First-principles data

Q: What does HSE06@PBE give for trigonal Zn2Cd3MgS6 (space group No. 156) (under uniaxial strain of +0.75% in the [1-100] direction)?
A: The calculated min. direct gap is 2.254 eV.

Task: estimate the PBEsol result for TiNb2 (space group P-3m1) (on the lattice of TiW2).
Answer: directionally averaged resistivity–mean free path product 6.611 10⁻¹⁶ Ω m², ab-plane ρ × λ 7.448 10⁻¹⁶ Ω m², ρλ along the c-axis 5.398 10⁻¹⁶ Ω m², polycrystalline Poisson's ratio ν (Hill average) 0.403, polycrystalline longitudinal sound velocity 5.802 km/s and transverse sound velocity v_t of the polycrystalline aggregate 2.336 km/s

Task: estimate the r²SCAN result for KTmPb2 (space group P4/mmm) (no spin).
Answer: mass per unit volume 8.39 g cm⁻³ and electronic density of states at the Fermi level N(E_F) 0.437 per eV per atom

Q: What does r2SCAN+rVV10 give for orthorhombic PdCs2As2 (space group No. 63) (remark: without LO-TO splitting)?
A: The highest Γ-point phonon frequency is 290 cm^-1.

Task: estimate the PBEsol result for rock-salt CaS (space group Fm-3m) (at 1 GPa).
Answer: ε_s 11.3
Measurements on CaS (Fm-3m) at ambient pressure find a static permittivity of 9.3.

Task: estimate the r²SCAN result for Li (space group Fm-3m).
Answer: mean atomic volume 21.0 Å3/atom
Measurements on it find a volume of 21.35 Å³/atom (diffraction).

Task: estimate the PBEsol result for cubic ZrC (space group No. 225) (with the lattice vectors of TaC).
Answer: N(E) within ~0.2 eV of E_F 0.134 states/eV per atom

Task: estimate the r²SCAN result for tetragonal TiHfCN (space group No. 123).
Answer: Debye temperature from elastic constants 682.0 K

Q: What does HSE06 give for chalcopyrite CaGeN2?
A: The calculated minimum vertical gap between the valence and conduction bands is 4.06 eV.

Q: What does r2SCAN+U+V give for Rb2NaCrF6 (space group Fm-3m) (element: Cr)?
A: The average linear-response Hubbard U (r2SCAN) is 5.24 eV and the average metal–ligand intersite Hubbard V from linear response (r2SCAN) is 2.28 eV.

Task: estimate the PBEsol result for rhombohedral MgSrOS (space group No. 160) (at 4 gigapascals).
Answer: calculated min. direct gap 2.230 eV

Task: estimate the PBE result for monoclinic V2NbHfTa2C4 (space group No. 7) (superlattice, 2/2 stacking).
Answer: E_f -0.57 eV atom⁻¹

Q: What does r²SCAN give for CuCl (space group I41/amd)?
A: The magnetic moment per atom is 0.00 μB/atom.

Task: estimate the PET-OMAD-S (machine-learned potential) result for cubic AlTi3B (space group No. 221).
Answer: E_f -0.40 eV atom⁻¹

Task: estimate the LDA result for a neutral missing Zn atom (site 5 of 5) in monoclinic ZnS (space group No. 8) (in the zinc-rich limit, using a cell of 30 atoms) (remark: doubtful: it includes the strain energy of another functional's geometry).
Answer: E_f 4.46 eV

Q: What does r²SCAN give for tetragonal FeLaGe3 (space group No. 107)?
A: The mass per unit volume is 7.13 g cm⁻³, the decomposition energy (negative if stable) is 30 meV atom⁻¹, the cohesive energy is 4.49 eV atom⁻¹ and the electronic density of states at the Fermi level N(E_F) is 0.32 per eV per atom.

Task: estimate the DD-RSH-CAM with spin-orbit coupling result for trigonal BiKCs2Br6 (space group No. 164).
Answer: calculated bandgap energy 4.46 eV

Task: estimate the PBEsol result for tetragonal Zn2CdSSe2 (space group No. 119).
Answer: Debye temperature from elastic constants 251.2 K

Q: What does PBEsol give for tetragonal AlBAs2 (space group No. 115)?
A: The elastic constant C13 is 62.70 GPa, the elastic constant C33 is 188.3 GPa, the elastic constant C44 is 72.92 GPa, the polycrystalline Poisson's ratio ν (Hill average) is 0.234, the empirical Vickers hardness estimate is 9.354 GPa and the polycrystalline longitudinal sound velocity is 6.429 km/s.

Task: estimate the r2SCAN+rVV10 result for cubic MoTaSrBaO6 (space group No. 216).
Answer: mean atomic volume 13.3 Å3/atom

Q: What does r²SCAN give for tetragonal Cu2BiO4 (space group No. 88)?
A: The largest local moment is 0.55 Bohr magnetons and the magnetization is 0.00 T.

Q: What does r2SCAN+D4 give for trigonal WTeSe (space group No. 164)?
A: The E_f is -0.32 eV atom⁻¹.

Q: What does r²SCAN give for orthorhombic Ni3HfH4 (space group No. 31)?
A: The mean atomic volume is 7.9 Å3/atom.

Task: estimate the r²SCAN result for cubic MnFe2Sb (space group No. 225).
Answer: mass per unit volume 8.59 g cm⁻³, decomposition energy (negative if stable) 282 meV atom⁻¹, cohesive energy 3.61 eV atom⁻¹ and electronic density of states at the Fermi level N(E_F) 0.67 per eV per atom